First-principles data

rVV10 gives Hf2 S3 Te3 W1 (P3m1) a volume of 25.1 Å^3/atom. DFT-r2SCAN gives Rb2PdO2 (Immm) a volume of 17.9 Å^3/atom. DFT-r2SCAN gives Pt2 Si1 Sr1 (P6$_{2}$22) a volume of 20.3 Å^3/atom. Measurements on Cu9O2(SeO3)4Cl6 (C2/m) find a volume of 16.08 Å³/atom (diffraction). r2SCAN+U gives Cu9O2(SeO3)4Cl6 (P1) a volume of 16.1 Å^3/atom. MACE-MPA-0 (machine-learned potential) gives Cd1 Pb4 S5 (Immm) a volume of 25.9 Å^3/atom. DFT-r2SCAN predicts that Ba1 O6 Ta2 (P-31m) (-0.8% isotropic strain within the (0001) plane) has a volume of 15.6 Å^3/atom. Experiment gives CaAgAs (P-62m) a volume of 21.32 Å³/atom (diffraction). DFT (LDA) gives CaAgAs (P63mc) a volume of 20.4 Å^3/atom. vdW-DF2 predicts that Al3 N4 Sc1 (Pm) (+1% isotropic strain within the (100) plane) has a volume of 12.1 Å^3/atom. r2SCAN+U gives Ni1 O4 U1 (I4$_{1}$md) a volume of 12.8 Å^3/atom. DFT-HSE06 predicts that Br5 Cl1 Cs2 Sn1 (I4mm) has a volume of 37.7 Å^3/atom. PET-OMat-S (machine-learned potential) gives Hf1 Mo3 N2 (P4mm) a volume of 12.6 Å^3/atom. As measured, unstrained TaCo2Ga (Fm-3m) has a volume of 12.99 Å³/atom (diffraction). DFT-PBEsol gives TaCo2Ga (Fm-3m) (-1.2% biaxial strain in the (001) plane) a volume of 12.6 Å^3/atom. DFT-PBEsol predicts that Au1 Ti1 V2 (F-43m) has a volume of 14.6 Å^3/atom. DFT-r2SCAN predicts that O4 Ru1 Ta1 (I4$_{1}$md) has a volume of 11.2 Å^3/atom. DFT-HSE06 predicts that N2 Te1 Zr2 (P6$_{3}$/mmc) has a volume of 16.5 Å^3/atom. N12 predicts that Ca1 Co2 La1 Si4 (Amm2) has a volume of 16.5 Å^3/atom. r2SCAN+rVV10 predicts that PaF5 (Cmcm) has a volume of 13.8 Å^3/atom. PET-OMat-S (machine-learned potential) predicts that Cd2 K2 Rb2 Si1 Sn1 (Amm2) has a volume of 38.8 Å^3/atom. DFT-r2SCAN predicts that W2Ge3 (C2/m) has a volume of 17.0 Å^3/atom. DFT-HSE06 predicts that Al2 Mg1 Ni1 Zn2 Zr3 (Amm2) has a volume of 17.3 Å^3/atom. DFT-r2SCAN gives Co2 Sc5 (C2/c) a volume of 19.6 Å^3/atom. DFT-r2SCAN gives Ag1 Cu1 Sn1 Y2 (Amm2) (at p = 4 GPa) a volume of 21.4 Å^3/atom. DFT-r2SCAN gives Cu1 Hf4 Ru1 (F-43m) a volume of 19.0 Å^3/atom. As measured, C12H12Cl4N2O2U (P-1) has a volume of 12.92 Å³/atom (298 K, diffraction). r2SCAN+rVV10 predicts that C12H12Cl4N2O2U (P-1) has a volume of 12.3 Å^3/atom. DFT-r2SCAN predicts that Cu1 La3 O5 (P6$_{3}$/mmc) has a volume of 17.2 Å^3/atom. DFT-r2SCAN gives B82-Zr$_{2}$Al a volume of 20.6 Å^3/atom. DFT-HSE06 gives Ca4 Ge1 S6 Sn1 (C2/m) a volume of 23.0 Å^3/atom. DFT-PBEsol predicts that Cd3S2Se (Cmc21) has a volume of 25.8 Å^3/atom. DFT-PBEsol predicts that Cu3 Te4 Zn1 (P-43m) has a volume of 22.6 Å^3/atom. Experiment gives unstrained CdSe (P63mc) a volume of 28.05 Å³/atom (diffraction). DFT-PBEsol gives zinc-blende CdSe (F-43m) (-3% biaxial strain in the (110) plane) a volume of 27.3 Å^3/atom. PET-MAD-S 1.6 (machine-learned potential) predicts that Zr2CN (P4/mmm) (1 + 1 superlattice) has a volume of 12.6 Å^3/atom. DFT-r2SCAN predicts that Ti5B9C (Amm2) has a volume of 8.4 Å^3/atom.